SevenNet-l3i5 (machine-learned potential) predicts that trigonal BaSr$_{2}$Ti$_{3}$O$_{9}$ [P$\bar{3}$m1] (+0.8% (0001) biaxial strain) has an atomic volume of 12.7 Å3/atom.
r2SCAN predicts that orthorhombic Ni$_{5}$Al$_{3}$ [Cmmm] (remark: without LO-TO splitting) has a maximum zone-center phonon frequency (no LO-TO splitting) of 409 cm⁻¹.
r2SCAN predicts that the (11-20) surface of Sr3LaRhO6 [R-3c] (ending in 2 Sr over 2 O) has a surface formation energy of 0.89 J/m^2.
r2SCAN predicts that monoclinic Ti$_{5}$VC$_{6}$ [C2/m] has a C46 of 6.1 GPa.
r2SCAN gives NdCu9Sn4 [I4/mcm] a 5p-projected electron count per Sn site in the occupied bands of 3.3 and an occupied Sn 5p band center relative to the Fermi level of -3.92 eV.
r2SCAN + SOC predicts that hexagonal LaTeF [P6$_{3}$/mmc] (remark: The undoped crystal's own electrons and holes change the coefficient by 10 μV/K or more up to 10¹⁸ per cm³ at 900 K, and the second set's often at heavier doping and lower temperature too. Those values hang on the gap, and on giving electrons and holes the same relaxation time. r2SCAN usually makes a gap too narrow. HSE06 gives these bands a gap of 1.36 eV) has a S (undoped, 600 K) of -216 μV/K and a S (undoped, 900 K) of -162 μV/K.
r2SCAN+D4 predicts that monoclinic Zn$_{3}$PI$_{3}$ [Pm] has a softest optical mode frequency at q = 0 (negative if unstable) of 39.04 cm⁻¹, an average electronic part of the relative permittivity of 5.443 and a directionally averaged long-wavelength refractive index of 2.333.
r2SCAN gives VCrRuAl [F-43m] a 3p-projected electron count per Al site in the occupied bands of 2.4 and an occupied Al 3p band center relative to the Fermi level of -3.52 eV.
a dielectric-dependent hybrid + SOC gives β-Al0.25Ga1.75O3/β-Al1.25Ga0.75O3 on β-Al0.25Ga1.75O3(010) a conduction band offset of β-Al$_{1.25}$Ga$_{0.75}$O$_{3}$ with respect to β-Al$_{0.25}$Ga$_{1.75}$O$_{3}$ of 1.04 eV, a calculated band gap E$_{g}$ of β-Al$_{0.25}$Ga$_{1.75}$O$_{3}$ of 5.31 eV and a calculated band gap E$_{g}$ of β-Al$_{1.25}$Ga$_{0.75}$O$_{3}$ of 6.45 eV.
r2SCAN+rVV10 with HSE06 band edges predicts that a film of cubic PbTe(100) on hexagonal MoTe$_{2}$(0001), lattice match 2 has a valence band offset of PbTe with respect to MoTe$_{2}$ of 0.368 eV and a conduction band offset of PbTe with respect to MoTe$_{2}$ of -0.455 eV.
r2SCAN gives tetragonal Y$_{2}$Ir$_{5}$P$_{2}$ [P4/mmm] an Y-4d N(E$_{F}$) per eV per Y atom of 0.13, an Ir-5d N(E$_{F}$) per eV per Ir atom of 0.37 and a P-3p N(E$_{F}$) per eV per P atom of 0.092.
r2SCAN+U predicts that sodium uranium bromide (Na2UBr6) [P-3m1, no. 164] has a magnetic moment per atom of 0.22 Bohr magnetons per atom.
HSE06 gives the (100) monoclinic SrGe$_{2}$O$_{5}$ surface [C2/c] (O-terminated, with O and SrGe$_{2}$O beneath, from the bulk band edges) a surface ionisation energy of 7.75 eV.
PBEsol gives emplectite (CuBiS$_{2}$) (uniaxial strain ε = -0.8% along [001]) a softest optical mode frequency at q = 0 (negative if unstable) of 25.35 cm⁻¹, a Tr(κ$_{L}$)/3 at room temperature of 2.763 W/(m·K) and a mean phonon thermal conductivity κ$_{ph}$ at room temperature, excluding phonon-isotope scattering of 2.767 W/(m·K). When unstrained CuBiS2 (Pnma) is measured, the thermal conductivity is 0.5 W/(m K) (300 K).
r2SCAN+rVV10 predicts that rhombohedral IrTe$_{6}$Br$_{3}$ [R$\bar{3}$c] (temp. 300 K) has a lattice thermal conductivity along the a axis of 0.49 W/(m·K), a lattice thermal conductivity along [010] of 0.49 W/(m·K) and a c-axis phonon thermal conductivity k$_{ph}$ of 2.2 W/(m·K).
Boltzmann equation in PET-MAD, on a structure that the potential relaxed and DFT didn't predicts that monoclinic NaVTeO$_{6}$ [Cc] (temperature: 300) has an average lattice thermal conductivity at room temperature from the Boltzmann transport equation with a machine-learned potential of 2.02 W/(m·K), a direction-averaged LTC in the isotopically pure limit at room temperature (MLP-based phonon BTE) of 2.02 W/(m·K), an average phonon broadening relative to mode frequency at room temperature from the BTE with a machine-learning force field of 2.86 %, a coherence fraction κ$_{C}$/κ$_{L}$ at room temperature (MLIP, BTE) of 32.79 %, a MLIP-BTE ratio of four-phonon to total scattering for heat-conducting modes at room temperature of 12.4 % and a κ-weighted median phonon MFP (MLIP, BTE, 300 K) of 11.0 nm.
AFQMC on cohesion (against r2SCAN) gives ScAl(BO3)2 [R-3] a ΔE$_{coh}$ (AFQMC − DFT) of -0.04 eV per atom.
PET-OMat-S (machine-learned potential) gives tetragonal YCoSi [P4/nmm] (remark: without LO-TO splitting) a maximum zone-center phonon frequency (no LO-TO splitting) of 359 cm⁻¹.
r2SCAN+rVV10 predicts that orthorhombic Y$_{7}$SbAs$_{5}$ [Cmcm] has a ⟨V$_{Bader}$⟩(Y) of 17.5 Å³, a ⟨V$_{Bader}$⟩(Sb) of 46.0 Å³ and a ⟨V$_{Bader}$⟩(As) of 33.7 Å³.
r2SCAN+U predicts that the (112) orthorhombic chromium vanadate surface [Cmcm] (terminated by 2 O, with O beneath, from the bulk band edges) has a surface EA of 5.01 eV.
HSE06 + SOC predicts that electrons as charge carriers in tetragonal MgZn$_{2}$F$_{6}$ [P4$_{2}$/mnm] has a 300 K Seebeck coefficient when doped to 1e+18 carriers per cubic centimeter of -402 μV/K, a 300 K Seebeck coefficient when doped to 1e+19 carriers per cubic centimeter of -212 μV/K and a 300 K Seebeck coefficient when doped to 1e+20 carriers per cubic centimeter of -68 μV/K.
r2SCAN predicts that monoclinic LaAuSn$_{2}$ [P2$_{1}$/m] has a shortest Au–Sn distance of 2.69 Å and a shortest La–Au distance of 3.20 Å.
r2SCAN + SOC gives holes in AgInP2Se6 [P-31c] (remark: The undoped crystal's own electrons and holes change the coefficient by 10 μV/K or more up to 10¹⁹ per cm³ at 900 K, and the second set's often at heavier doping and lower temperature too. Those values hang on the gap, and on giving electrons and holes the same relaxation time. r2SCAN usually makes a gap too narrow. HSE06 gives these bands a gap of 1.42 eV) a max. power factor/τ (T = 300 K) of 15 ×10¹⁰ W/(m K² s), a max. power factor/τ (T = 600 K) of 24 ×10¹⁰ W/(m K² s) and a max. power factor/τ (T = 900 K) of 27 ×10¹⁰ W/(m K² s).
r2SCAN+rVV10 with HSE06 band edges gives a film of tetragonal CuGaTe$_{2}$(110) on monoclinic As$_{2}$Se$_{3}$(010) a valence band offset of CuGaTe$_{2}$ with respect to As$_{2}$Se$_{3}$ of 0.95 eV and a conduction band offset of CuGaTe$_{2}$ with respect to As$_{2}$Se$_{3}$ of 0.19 eV.